{"compound": "RbAcS₂ (10-14)", "space_group": "R-3m, #166", "method": "r2SCAN+rVV10", "surface ionization energy [eV]": 4.67}
{"compound": "Rb₃HCl₂", "space_group": "P-3m1, #164", "method": "HSE06 hybrid DFT", "computed band gap [eV]": 4.44}
{"compound": "SrMgPd₂", "space_group": "R-3m, #166", "method": "MACE-MPA-0 (machine-learned potential)", "lowest optical phonon at the zone centre (negative if imaginary) [cm⁻¹]": 76.74}
{"compound": "ScRhPt₂", "space_group": "P4/mmm, #123", "system": "uniaxially strained by -2% along [100]", "method": "HISS", "lowest optical phonon at the zone centre (negative if imaginary) [cm⁻¹]": 125.6}
{"compound": "K₂BaPuO₆", "space_group": "P2₁/c, #14", "method": "r2SCAN meta-GGA", "field gradient Vzz (K) [×10²¹ V/m²]": -1.19, "field gradient's asymmetry (K)": 0.15, "quadrupole coupling size (K) [MHz]": 1.74, "highest NQR line (K) [MHz]": 0.871, "field gradient Vzz (Ba) [×10²¹ V/m²]": -4.12, "field gradient's asymmetry (Ba)": 0.71}
{"compound": "SrAl₂B₂O₇", "space_group": "R32, #155", "method": "HSE06+BSE", "binding energy of the lowest direct exciton [eV]": 1.197, "energy of the lowest bright exciton [eV]": 5.232, "refractive index at 589 nm with excitons": 1.632}
{"compound": "glassy antimony-selenium-sulfur (15 at.% Sb, 51 at.% Se and 34 at.% S)", "method": "r2SCAN+rVV10", "remark": "a learned potential made the glass", "density [g/cm³]": 3.97}
{"compound": "VRuP", "space_group": "Pnma", "method": "r2SCAN meta-GGA", "field gradient Vzz (V) [×10²¹ V/m²]": 3.02, "field gradient's asymmetry (V)": 0.74, "quadrupole coupling size (V) [MHz]": 3.80, "highest NQR line (V) [MHz]": 0.768, "field gradient Vzz (Ru) [×10²¹ V/m²]": -2.12, "field gradient's asymmetry (Ru)": 0.33}
{"compound": "mercury(II) orthoborate", "space_group": "R-3c, #167", "system": "absolute temperature 300 K", "method": "r2SCAN+rVV10", "lattice thermal conductivity within one 100 nm grain (a) [W/(m K)]": 2.0, "lattice thermal conductivity within one 100 nm grain (b) [W/(m K)]": 2.0, "lattice thermal conductivity within one 100 nm grain (c) [W/(m K)]": 1.1}
{"compound": "FeCoGa₂", "space_group": "P4/mmm, #123", "method": "r2SCAN meta-GGA", "states at the Fermi level per eV per atom of its element (Fe 3d)": 0.41, "states at the Fermi level per eV per atom of its element (Co 3d)": 0.34, "states at the Fermi level per eV per atom of its element (Ga 4s)": 0.003, "states at the Fermi level per eV per atom of its element (Ga 4p)": 0.067}
{"compound": "K₆PaO₆", "space_group": "R-3, #148", "method": "r2SCAN shifted to the HSE06 gap", "computed onset above band gap [eV]": 0.04, "onset of direct absorption at 10 per μm [eV]": 1.08, "efficiency of an ideal solar cell 0.5 μm thick by direct absorption [%]": 14.3}
{"compound": "Ag2TcCl4F2", "space_group": "C2/m", "method": "r2SCAN+rVV10", "volume [Å³/atom]": 18.3}
{"compound": "KAlSi3O8", "space_group": "P-1", "system": "holes", "method": "r2SCAN+SOC", "remark": "The holes are so heavy that they may hop rather than move in bands, which the calculation assumes", "highest power factor over relaxation time (300 K) [×10¹⁰ W/(m K² s)]": 7.6, "highest power factor over relaxation time (600 K) [×10¹⁰ W/(m K² s)]": 7.6, "highest power factor over relaxation time (900 K) [×10¹⁰ W/(m K² s)]": 7.4}
{"compound": "Hg₃AsS₄Br", "space_group": "P6₃mc, #186", "method": "r2SCANh", "computed band gap [eV]": 2.39, "experiment": "band gap = 2.43 eV (optical absorption)"}
{"compound": "Sc₅Pd₂Au", "space_group": "I4/mcm, #140", "method": "r2SCAN+SOC", "density of states within about 0.4 eV of the Fermi level [states/eV per atom]": 1.029}
{"compound": "YPd₃/ZnS (110)", "method": "r2SCAN meta-GGA", "interface energy [J/m²]": 0.07}
{"compound": "TaNb₉", "space_group": "P4/mmm, #123", "method": "r2SCAN meta-GGA", "absorption of a small sphere in water (400 to 700 nm) [μm²/μm³]": 13, "absorption of a small sphere in water (700 to 1350 nm) [μm²/μm³]": 4.6}
{"compound": "rock salt barium monotelluride", "method": "r2SCAN+rVV10", "electrons per atom (filled shells, Ba 5p)": 6.0, "band centre from the valence band top (filled shells, Ba 5p) [eV]": -12.53, "electrons per atom (filled shells, Te 5s)": 1.9, "band centre from the valence band top (filled shells, Te 5s) [eV]": -9.29, "electrons per atom (filled shells, Te 5p)": 5.4, "band centre from the valence band top (filled shells, Te 5p) [eV]": -0.96}
{"compound": "MnAuS₂", "space_group": "R-3m, #166", "method": "r2SCAN meta-GGA", "density [g/cm³]": 6.53}
{"compound": "InAl₅N₄P₂", "space_group": "R3, #146", "method": "PET-OMat-S (machine-learned potential)", "remark": "without LO-TO splitting", "top optical phonon [cm-1]": 790}
{"compound": "rubidium ozonide", "space_group": "P2₁, #4", "method": "r2SCAN meta-GGA", "bulk modulus [GPa]": 19}
{"compound": "MoAsO₄", "space_group": "Pna2₁, #33", "system": "bands: r2scan, kelvin: 600", "method": "r2SCAN+DMFT on the frontier bands at 600 K, paramagnetic", "lasting local moment by DMFT on the frontier bands [μB]": 1}
{"compound": "Nb3Mo3Al2", "space_group": "R32", "system": "(10-11) surface", "method": "r2SCAN meta-GGA", "work function [eV]": 3.88}
{"compound": "zirconium oxide", "space_group": "P4/nbm, #125", "method": "LDA (VWN)", "computed band gap [eV]": 3.98, "experiment": "ZrO2 (phase not stated): band gap = 5.8 eV"}
{"compound": "calcium selenate", "space_group": "Cmce, #64", "method": "r2SCAN meta-GGA", "electron Frohlich coupling": 2.65, "electron polaron binding [meV]": 151, "electron polaron mass [m_e]": 0.98, "hole Frohlich coupling": 6.65, "mean longitudinal polar phonon [meV]": 55}
{"compound": "BaMg3(CO3)4", "space_group": "R32", "system": "F on O's site, site 9e at 0.87 0 0.5, in the growth that favours it most", "method": "r2SCAN with HSE06 band edges", "formation energy with Fermi level at valence band top (charge +1) [eV]": -1.20, "formation energy with Fermi level at valence band top (charge 0) [eV]": 2.29, "formation energy with Fermi level at valence band top (charge -1) [eV]": 6.42}
{"compound": "Ge₅TeSe₄", "space_group": "Pm, #6", "method": "r2SCAN meta-GGA", "computed band gap [eV]": 0.91}
{"compound": "thallium selenide iodide", "space_group": "P4/mnc, #128", "method": "r2SCAN+rVV10", "volume [Å³/atom]": 36.7, "experiment": "volume = 37.04 Å³/atom (diffraction)"}
{"compound": "La₂PdZn₇", "space_group": "P-4m2, #115", "method": "r2SCAN meta-GGA", "remark": "metallic, and in good metals electrons carry most of the heat", "bulk over shear modulus": 4.10, "longitudinal sound speed [km/s]": 3.82, "transverse sound speed [km/s]": 1.64, "mean sound speed [km/s]": 1.85, "Debye temperature [K]": 205, "minimum lattice thermal conductivity [W/(m K)]": 0.55}
{"compound": "Ta₂CrPd₉", "space_group": "P4/mmm, #123", "method": "SevenNet-l3i5 (machine-learned potential)", "elastic constant C44 [GPa]": 69.70, "Poisson's ratio (Hill average)": 0.340, "longitudinal speed of sound in a polycrystal [km/s]": 4.448, "transverse speed of sound in a polycrystal [km/s]": 2.189, "elastic Debye temperature [K]": 293.6}
{"compound": "CaAgZnSi2", "space_group": "I-4m2", "system": "+1.5% biaxial strain in the (001) plane", "method": "PET-OMat-S (machine-learned potential)", "lowest optical phonon at the zone centre (negative if imaginary) [cm⁻¹]": 74.31}
{"compound": "CoNiP", "space_group": "P4/nmm", "method": "r2SCAN meta-GGA", "permittivity at 633 nm (ε1)": 0.26, "permittivity at 633 nm (ε2)": 21}